| compound | symmetry | theory | remark | result | observed |
|---|---|---|---|---|---|
| tetragonal ThCrLaN4 | I4mm | r²SCAN | the magnetic order is undecided | largest atomic moment 1.17 μB; magnetisation 0.00 T; size of the spin polarisation at Fermi level 0.0 %; lead of parallel spins over the best other order -2 meV per magnetic atom | - |
| tetragonal FeRbF4 | P4/mbm | r²SCAN | - | largest atomic moment 3.95 μB; magnetisation 0.00 T; lead of parallel spins over the best other order -128 meV per magnetic atom | - |
| Sc6NiSi3 | Amm2 | r²SCAN | - | largest atomic moment 0.11 μB; magnetisation 0.06 T; size of the spin polarisation at Fermi level 32 % | - |
| VI3 | Fddd | r²SCAN+rVV10 | - | largest atomic moment 1.99 μB; magnetisation 0.17 T | VI3 (R-3): saturation moment per atom 0.3 μB (magnetization) |